Compound	Symmetry	Theory	Result	measured
orthorhombic Al2AsSb	Pmm2	r2SCAN meta-GGA	lowest Γ-point phonon frequency excluding acoustic modes (imaginary reported as negative) 55.73 cm^-1; directionally averaged linear coefficient of thermal expansion (CTE) at 300 K 4.321 ppm/°C; mode-averaged Grüneisen parameter at T = 300 K 0.583; Cp at 300 K 89.68 J/(mol K); entropy at 298.15 K 119.24 J/(mol K)	-
monoclinic Ga2Al3As5	C2	PET-OMAD-S (machine-learned potential)	lowest Γ-point phonon frequency excluding acoustic modes (imaginary reported as negative) 85.72 cm^-1; directionally averaged linear coefficient of thermal expansion (CTE) at 300 K 4.454 ppm/°C; mode-averaged Grüneisen parameter at T = 300 K 0.533; Cp at 300 K 226.8 J/(mol K); entropy at 298.15 K 304.2 J/(mol K)	-
hexagonal TiNbC2	P-6m2	PET-OMAD-S (machine-learned potential)	lowest Γ-point phonon frequency excluding acoustic modes (imaginary reported as negative) 248.1 cm^-1; directionally averaged linear coefficient of thermal expansion (CTE) at 300 K 4.050 ppm/°C; linear thermal expansivity normal to the c-axis at 300 K 3.559 ppm/°C; linear thermal expansion coefficient parallel to the c axis at 300 K 5.031 ppm/°C; mode-averaged Grüneisen parameter at T = 300 K 1.076; Cp at 300 K 71.80 J/(mol K)	-
monoclinic ScAsSe3	P21/m	DFT (PBEsol)	lowest Γ-point phonon frequency excluding acoustic modes (imaginary reported as negative) 52.42 cm^-1; directionally averaged linear coefficient of thermal expansion (CTE) at 300 K 13.70 ppm/°C; mode-averaged Grüneisen parameter at T = 300 K 0.909; Cp at 300 K 120.55 J/(mol K); entropy at 298.15 K 189.85 J/(mol K)	-
hexagonal BaCuP	P63/mmc	DFT (PBEsol)	lowest Γ-point phonon frequency excluding acoustic modes (imaginary reported as negative) 72.38 cm^-1; directionally averaged linear coefficient of thermal expansion (CTE) at 300 K 13.27 ppm/°C; mode-averaged Grüneisen parameter at T = 300 K 1.505; Cp at 300 K 72.75 J/(mol K); entropy at 298.15 K 110.25 J/(mol K)	-
cubic W3Ir	Pm-3n	PET-OMAD-S (machine-learned potential)	lowest Γ-point phonon frequency excluding acoustic modes (imaginary reported as negative) 81.18 cm^-1; directionally averaged linear coefficient of thermal expansion (CTE) at 300 K 6.838 ppm/°C; mode-averaged Grüneisen parameter at T = 300 K 2.514; Cp at 300 K 97.56 J/(mol K); entropy at 298.15 K 154.28 J/(mol K)	-
orthorhombic Sc4As3Sb	Cmmm	r2SCAN meta-GGA	lowest Γ-point phonon frequency excluding acoustic modes (imaginary reported as negative) 99.14 cm^-1; directionally averaged linear coefficient of thermal expansion (CTE) at 300 K 11.08 ppm/°C; mode-averaged Grüneisen parameter at T = 300 K 1.585; Cp at 300 K 190.80 J/(mol K); entropy at 298.15 K 249.20 J/(mol K)	-
cubic Sc2PdAg	Fm-3m	DFT (PBEsol)	lowest Γ-point phonon frequency excluding acoustic modes (imaginary reported as negative) 66.71 cm^-1; directionally averaged linear coefficient of thermal expansion (CTE) at 300 K 14.40 ppm/°C; mode-averaged Grüneisen parameter at T = 300 K 2.106; Cp at 300 K 100.72 J/(mol K); entropy at 298.15 K 165.12 J/(mol K)	-
cubic ZrRu2Ge	Fm-3m	DFT (PBEsol)	lowest Γ-point phonon frequency excluding acoustic modes (imaginary reported as negative) 176.8 cm^-1; directionally averaged linear coefficient of thermal expansion (CTE) at 300 K 7.376 ppm/°C; mode-averaged Grüneisen parameter at T = 300 K 1.959; Cp at 300 K 94.60 J/(mol K); entropy at 298.15 K 119.72 J/(mol K)	-
tetragonal In3BP4	P-4m2	DFT (PBEsol)	lowest Γ-point phonon frequency excluding acoustic modes (imaginary reported as negative) 49.63 cm^-1; directionally averaged linear coefficient of thermal expansion (CTE) at 300 K 5.419 ppm/°C; mode-averaged Grüneisen parameter at T = 300 K 0.754; Cp at 300 K 175.44 J/(mol K); entropy at 298.15 K 226.88 J/(mol K)	-
fluorite CdF2	Fm-3m	DFT-LDA	lowest Γ-point phonon frequency excluding acoustic modes (imaginary reported as negative) 245.4 cm^-1; directionally averaged linear coefficient of thermal expansion (CTE) at 300 K 14.87 ppm/°C; mode-averaged Grüneisen parameter at T = 300 K 1.956; Cp at 300 K 68.04 J/(mol K); entropy at 298.15 K 78.81 J/(mol K)	linear thermal expansion coefficient = 22 10⁻⁶/K (fluorite, single crystal, 295 K), Grüneisen parameter = 2.447 (fluorite, 295 K), heat capacity = 66 J/(mol K) (298 K), standard entropy = 77.4 J/(mol K) (single crystal, 298 K)
cubic VMo	Fd-3m	r2SCAN meta-GGA	lowest Γ-point phonon frequency excluding acoustic modes (imaginary reported as negative) 235.1 cm^-1; directionally averaged linear coefficient of thermal expansion (CTE) at 300 K 6.151 ppm/°C; mode-averaged Grüneisen parameter at T = 300 K 1.617; Cp at 300 K 46.94 J/(mol K); entropy at 298.15 K 52.84 J/(mol K)	-
orthorhombic Ag2Se	Pnma	r2SCAN meta-GGA	lowest Γ-point phonon frequency excluding acoustic modes (imaginary reported as negative) 29.81 cm^-1; directionally averaged linear coefficient of thermal expansion (CTE) at 300 K 25.62 ppm/°C; mode-averaged Grüneisen parameter at T = 300 K 2.440; Cp at 300 K 77.55 J/(mol K); entropy at 298.15 K 146.37 J/(mol K)	Ag2Se (P212121): heat capacity = 81.76 J/(mol K) (298 K), standard entropy = 150 J/(mol K) (298.15 K, EMF of solid-state galvanic cells); Ag2Se (orthorhombic, P212121): linear thermal expansion coefficient = 31.8 10⁻⁶/K (295 to 373 K, average over axes, X-ray diffraction)
monoclinic Ga2AlP2Sb	Cm	DFT (PBEsol)	lowest Γ-point phonon frequency excluding acoustic modes (imaginary reported as negative) 69.13 cm^-1; directionally averaged linear coefficient of thermal expansion (CTE) at 300 K 4.304 ppm/°C; mode-averaged Grüneisen parameter at T = 300 K 0.574; Cp at 300 K 133.56 J/(mol K); entropy at 298.15 K 175.20 J/(mol K)	-
WTi2Si6	C222	PET-OMAD-S (machine-learned potential)	lowest Γ-point phonon frequency excluding acoustic modes (imaginary reported as negative) 130.3 cm^-1; directionally averaged linear coefficient of thermal expansion (CTE) at 300 K 9.029 ppm/°C; mode-averaged Grüneisen parameter at T = 300 K 1.656; Cp at 300 K 196.56 J/(mol K); entropy at 298.15 K 194.76 J/(mol K)	-
orthorhombic SnSi5	Cmc21	DFT (PBEsol)	lowest Γ-point phonon frequency excluding acoustic modes (imaginary reported as negative) 24.18 cm^-1; directionally averaged linear coefficient of thermal expansion (CTE) at 300 K 1.371 ppm/°C; mode-averaged Grüneisen parameter at T = 300 K 0.193; Cp at 300 K 126.18 J/(mol K); entropy at 298.15 K 150.18 J/(mol K)	-